First-principles data

orthorhombic ordered In0.2Ga0.8P0.8Sb0.2 [Imm2]; DFT (PBEsol); atomic volume: 22.5 A^3/atom
tetragonal MgPtPd2 intermetallic [P4/mmm]; HSE03 (remark: doubtful); average Fermi velocity: 4.377 10⁵ m/s
monoclinic La8CuZn2 intermetallic [C2/m]; r2SCAN meta-GGA; electronic density of states at the Fermi level N(EF): 0.94 per eV per atom
trigonal ScCuZnAsP [P3m1]; r2SCAN meta-GGA; atomic volume: 17.1 A^3/atom
triclinic C6H7NO5 [P-1]; HSE06 hybrid DFT; calculated min. direct gap: 4.25 eV; calculated energy gap including spin-orbit interaction: 4.23 eV
GaAlP2 [R3m], electrons; HSE06+SOC; thermoelectric power at 600 K and a carrier density of 1e+18 cm⁻³: -584 uV/K; thermoelectric power at 600 K and a carrier density of 1e+19 cm⁻³: -386 uV/K; thermoelectric power at 600 K and a carrier density of 1e+20 cm⁻³: -197 uV/K; thermoelectric power at 600 K and a carrier density of 1e+21 cm⁻³: -75 uV/K
tetragonal Sc5MgIr4 intermetallic [P4/mmm], 193Ir Mössbauer parameters; r2SCAN meta-GGA; average isomer shift relative to Ir metal: 1.22 mm/s
C14H15N3O4S [P-1]; r2SCAN+rVV10; convex hull distance ΔE_hull: 277 meV per atom; cohesive energy per atom: 4.83 eV per atom; ρ_calc: 1.56 g cm⁻³
tetragonal bismuth oxytelluride [I4/mmm], V_Te defect; DD-RSH-CAM (remark: further charges may be stable); (+2/+1) thermodynamic transition level above the valence band edge: 0.20 eV; (+2/+1) thermodynamic transition level below the conduction band edge: 0.00 eV; (+1/0) thermodynamic transition level above the valence band edge: 0.20 eV; (+1/0) thermodynamic transition level below the conduction band edge: 0.00 eV
zinc-blende gallium arsenide, (O_As + As_Ga) complex; r2SCAN meta-GGA; (+1/−1) thermodynamic transition level above the valence band edge: 0.98 eV
Sr6YMn0.25Sc0.75(BO3)6 [P-1], substitutionally disordered alloy; r2SCAN+U; atomic volume: 12.5 A^3/atom
rhombohedral barium gadolinium lutetium sulfide (Ba3GdLuS6) [R-3c]; HSE06 hybrid DFT; calculated band gap: 3.02 eV
monoclinic cesium copper cadmium oxide (CsCuCdO2) [P2/c]; r2SCAN meta-GGA; closest Cu–O contact distance: 1.82 Å; closest Cd–O contact distance: 2.26 Å; closest Cs–O contact distance: 3.13 Å
crystalline Re3W/HfO2 interface, interfacial oxygen 4.5 nm⁻²; r2SCAN with HSE06 band edges (remark: a learned potential made the glass; doubtful); Schottky barrier to the valence band: 3.457 eV
monoclinic Ca4Sn2S3O5 [Pm], (001) plane strained biaxially by -1%; HSE06 hybrid DFT; calculated band gap: 1.92 eV
rhombohedral Zr2Fe3Ir intermetallic [R-3m]; r2SCAN meta-GGA; magnetic polarization J: 0.83 T; spin polarization of the density of states at the Fermi level: -16 %
monoclinic yttrium manganese chromium oxide (Y2MnCrO6) [P21/c]; r2SCAN+U; per-axis rms displacement of Y atoms from equilibrium at 298 K: 0.065 Å; per-axis rms displacement of Mn atoms from equilibrium at 298 K: 0.059 Å; per-axis rms displacement of Cr atoms from equilibrium at 298 K: 0.055 Å; per-axis rms displacement of O atoms from equilibrium at 298 K: 0.073 Å
tetragonal Sc2ZrIn intermetallic [P4/mmm]; PET-OMat-S (machine-learned potential); ΔEf: -0.25 eV per atom
orthorhombic Nb12PtSn3 intermetallic [Pmmm]; r2SCAN meta-GGA; density of states at the Fermi energy including spin-orbit interaction: 1.03 per eV per atom
orthorhombic calcium nitride (CaN6) [Fddd]; DFT (PBEsol); atomic volume: 13.0 A^3/atom
ScZrRh6 [P4/mmm]; r2SCAN meta-GGA; electron-phonon resistivity at 300 K: 14.7 μΩ-cm
hexagonal diyttrium carbide [P63/mmc]; DFT (PBEsol); atomic volume: 22.6 A^3/atom; vs lab value: Y2C (R-3m): volume = 22.71 Å³/atom (diffraction)
orthorhombic cesium europium bromide [Pnma]; r2SCAN+rVV10; vibrational contribution to the free energy at 50 K: 11 meV per atom; vibrational contribution to the free energy at 100 K: -1 meV per atom; vibrational contribution to the free energy at 200 K: -40 meV per atom; vibrational contribution to the free energy at 298 K: -91 meV per atom; vibrational contribution to the free energy at 600 K: -292 meV per atom; vibrational contribution to the free energy at 1000 K: -619 meV per atom
orthorhombic CsN2H5S2O6 [P212121]; HSE06 hybrid DFT; calculated min. direct gap: 7.09 eV; calculated energy gap including spin-orbit interaction: 7.09 eV
orthorhombic NbRu5 intermetallic [Cmmm]; r2SCAN meta-GGA; ρ_calc: 11.60 g cm⁻³; energy relative to competing phases: 76 meV per atom; cohesive energy per atom: 6.37 eV per atom; DOS at the Fermi level: 0.96 per eV per atom
monoclinic lead selenide (PbSe3) [P21/m]; r2SCAN+rVV10; ρ_calc: 6.25 g cm⁻³; energy relative to competing phases: 93 meV per atom; cohesive energy per atom: 3.04 eV per atom
rhombohedral magnesium molybdenum nitride (MgMoN2) [R3m]; HSE06 hybrid DFT; calculated min. direct gap: 2.35 eV; calculated energy gap including spin-orbit interaction: 1.10 eV
Sr2PdAg [P4/mmm], (110) surface, 10.6 Å film; MVS (remark: doubtful); DOS near EF (about ±0.2 eV): 0.521 states/eV per atom
ZnAl2GeN4 [I-42m], Sb on Ge's site, in equilibrium with the phases into which the crystal would decompose; r2SCAN with HSE06 band edges; defect formation energy at the valence band maximum (q = +1): 0.14 eV
tetragonal barium niobium oxide (Ba2Nb5O9) [P4/mmm]; r2SCAN meta-GGA; ħω_max: 84 meV
triclinic C16H20O [P-1]; r2SCAN+rVV10; VB1–VB2 splitting: 0.00 eV
tetragonal calcium copper palladium fluoride (CaCuPdF6) [P42nm]; r2SCAN+U; magnitude of e²qQ/h at the Cu site: 157 MHz; highest nuclear quadrupole resonance frequency of copper: 79.3 MHz